Computed values

Calculations on Ba2Bi (space group P4/nmm) with r²SCAN+rVV10 yield a closest Ba–Bi contact distance of 3.60 Å and a nearest-neighbour Ba–Ba distance of 3.69 Å.

Calculations on electrons in PbZrS3 (space group Pnma) with HSE06 + spin-orbit coupling yield a thermopower at 300 K for a doping level of 1e+18 cm⁻³ of -617 μV/K, a thermopower at 300 K for a doping level of 1e+19 cm⁻³ of -419 μV/K, a thermopower at 300 K for a doping level of 1e+20 cm⁻³ of -226 μV/K and a thermopower at 300 K for a doping level of 1e+21 cm⁻³ of -62 μV/K.

With r²SCAN+rVV10, we obtain for a PbS(100)/PbSe(100) stack an ideal work of separation of 0.72 J m⁻², a shortest distance across the interface of 2.99 Å and an interfacial dipole shift of 0.04 eV.

With r²SCAN+U+rVV10, we obtain for C<sub>6</sub>H<sub>13</sub>Cl<sub>2</sub>Fe<sub>2</sub>NO<sub>11</sub> (space group Cc) an elastic stiffness constant C<sub>46</sub> of 0.4 GPa.

Calculations on Fe<sub>19</sub>Si<sub>12</sub>O<sub>48</sub> (space group P-1) with r²SCAN+U yield a calculated electronic band gap of 0.97 eV.

Calculations on VCo<sub>4</sub>Ga<sub>5</sub> (space group P4/mmm) with r2SCAN meta-GGA yield a magnetic moment per atom of 0.00 Bohr magnetons per atom.

Calculations on La<sub>3</sub>Mg<sub>2</sub>TaO<sub>9</sub> (space group P2<sub>1</sub>/c) with r2SCAN meta-GGA yield an E<sub>f</sub> of -3.47 eV atom⁻¹.

With r2SCAN meta-GGA, we obtain for SnO2 (space group I4/m) an E<sub>f</sub> of -1.76 eV atom⁻¹. Measurements on SnO2 (P42/mnm) find a formation enthalpy of -138.1 kcal/mol (291 K).

Calculations on Sc<sub>2</sub>FeIr (space group P4/mmm) with MACE-MPA-0 (machine-learned potential) yield an E<sub>f</sub> of -0.54 eV atom⁻¹.

With r2SCAN meta-GGA, we obtain for the (51-2) surface of CuBeGaSe3 (space group Cm) (ending in Se over CuBeGaSe2 and, on the other side, ending in CuBeGaSe2 over Se) an averaged surface energy E<sub>surf</sub> of 0.46 J m⁻² and a mean direction-averaged surface stress (tensile positive) of 0.5 N/m.

With r²SCAN+rVV10, we obtain for Cs<sub>3</sub>Mg<sub>2</sub>PaS<sub>6</sub> (space group C2/m) a hull distance of 19 meV atom⁻¹, an E<sub>coh</sub> per atom of 4.29 eV atom⁻¹, a calculated density of 4.52 g/cm³ and a SOC-corrected formation energy of -1.694 eV atom⁻¹.

With r²SCAN+rVV10, we obtain for Tl<sub>2</sub>H<sub>2</sub>S (space group C2/m) a CB effective mass m<sub>n</sub>* within the layers of 0.26 m0, a conduction-band density-of-states effective mass of 0.48 m0, a 300 K effective density of conduction-band states N<sub>C</sub> of 8.4e+18 cm^-3, an energy separation to the next conduction band of 1.80 eV, a m<sub>h</sub>* of 1.9 m0 and an in-plane hole effective mass of 3.7 m0.

With r²SCAN+rVV10, we obtain for a-Se<sub>31</sub>Ge<sub>27</sub>As<sub>23</sub>S<sub>19</sub> (remark: a learned potential made the glass) a mass density (ρ) of 4.03 g/cm³.

Calculations on C15 GdPt<sub>2</sub> with revPBE yield an E<sub>f</sub> of -1.08 eV atom⁻¹. Measurements on it find a formation enthalpy of -299.9 kJ/mol (powder, direct synthesis calorimetry).

With r2SCAN meta-GGA, we obtain for CuMg<sub>3</sub>O<sub>4</sub> (space group Pm-3m) a bulk elastic modulus of 175 GPa.

With DFT-LDA, we obtain for a neutral In vacancy (site 1 of 4) in In4Ga3AlP8 (space group Pm) (32-atom cell) a maximum local spin moment of 0.620 μ_B.

With r²SCAN+rVV10, we obtain for C<sub>10</sub>H<sub>8</sub>Cl<sub>2</sub>N<sub>2</sub>OPb (space group C2) a closest N–Pb contact distance of 2.64 Å.

With r²SCAN + spin-orbit coupling, we obtain for CsMn(SeO<sub>4</sub>)<sub>2</sub> (space group C2/m) a magnetic anisotropy constant K of 0.58 MJ/m³ and a magnetic anisotropy energy (MAE) of 0.75 meV per magnetic atom.

Calculations on Pt<sub>5</sub>Ge (space group C2/m) with PBEsol with the coupling to phonons yield a γ of 13.60 mJ/(mol K²).

Calculations on Cs<sub>2</sub>Li<sub>2</sub>GeO<sub>4</sub> (space group P-1) with r2SCAN meta-GGA yield a number of 2p electrons per oxygen atom in filled states of 5.2 and an occupied O 2p band center relative to the valence band maximum of -1.37 eV.

Calculations on Fr<sub>2</sub>Al<sub>2</sub>As<sub>2</sub>O<sub>7</sub> (space group Imm2) with r2SCAN meta-GGA yield a number of 3p electrons per aluminum atom in filled states of 0.8, an occupied Al 3p band center relative to the valence band maximum of -3.96 eV, a number of 4s electrons per arsenic atom in filled states of 1.2, an occupied As 4s band center relative to the valence band maximum of -6.95 eV, a number of 4p electrons per arsenic atom in filled states of 1.8 and an occupied As 4p band center relative to the valence band maximum of -3.79 eV.

Calculations on Mo<sub>3</sub>Mn (space group Pm-3n) with r2SCAN meta-GGA yield an average volume per atom of 15.0 Å^3/atom.

With r²SCAN+U, we obtain for SrFeNpO<sub>5</sub> (space group C2/c) a hull distance of 135 meV atom⁻¹ and a calculated density of 6.28 g/cm³.

Calculations on PbHfS<sub>3</sub> (space group Pnma) with HSE06 + spin-orbit coupling yield an undoped Seebeck coefficient α at 900 K (scattering rate ∝ DOS) of -191 μV/K.

With MACE-MPA-0 (machine-learned potential), we obtain for Ba<sub>2</sub>MoWO<sub>6</sub> (space group Fm-3m) an average volume per atom of 14.5 Å^3/atom.

Calculations on Ba<sub>3</sub>Ga<sub>3</sub>N<sub>5</sub> (space group P-1) with r2SCAN meta-GGA yield a number of 5p electrons per barium atom in filled states of 5.9, an occupied Ba 5p band center relative to the valence band maximum of -12.23 eV, a number of 4s electrons per gallium atom in filled states of 0.8, an occupied Ga 4s band center relative to the valence band maximum of -7.54 eV, a number of 4p electrons per gallium atom in filled states of 1.1 and an occupied Ga 4p band center relative to the valence band maximum of -3.04 eV.

Calculations on substitutional Cu on the Mg site in magnesium dicarbide (space group P4<sub>2</sub>/mnm) (substitution level 1/16) with PBEsol+SOC yield a net spin magnetization integrated over the cell of 0.997 μ_B, a maximum local spin moment of 0.463 μ_B and a max. abs. orbital moment on a single atom of 0.034 μ_B.

Calculations on chalcopyrite beryllium silicon nitride with r2SCAN meta-GGA (remark: without LO-TO splitting) yield a maximum zone-center phonon frequency (no LO-TO splitting) of 902 cm^-1.

With r2SCAN meta-GGA, we obtain for Co<sub>5</sub>Ir (space group Cmmm) an elastic stiffness constant C<sub>44</sub> of 153 GPa, an elastic stiffness constant C<sub>55</sub> of 156 GPa and an elastic stiffness constant C<sub>66</sub> of 148 GPa.

Calculations on TiNbN<sub>2</sub> (space group P4/mmm) with r2SCAN meta-GGA yield a spectral width of the indefinite-permittivity range of 0.00 eV and an average interband dielectric loss factor ε″ over the 800–2500 nm band of 12.

Calculations on NaAgF<sub>2</sub> (space group P2<sub>1</sub>/m) ([100] axis strained by +2%, remaining dimensions unchanged) with HSE06 hybrid DFT yield a calculated direct gap E<sub>g</sub>,dir of 3.212 eV.

Calculations on Y2Rh3IrSi4 (space group P-4m2) with r2SCAN meta-GGA yield a bulk resistivity times mean free path along the axis where the product is largest of 20.3 ×10⁻¹⁶ Ω m².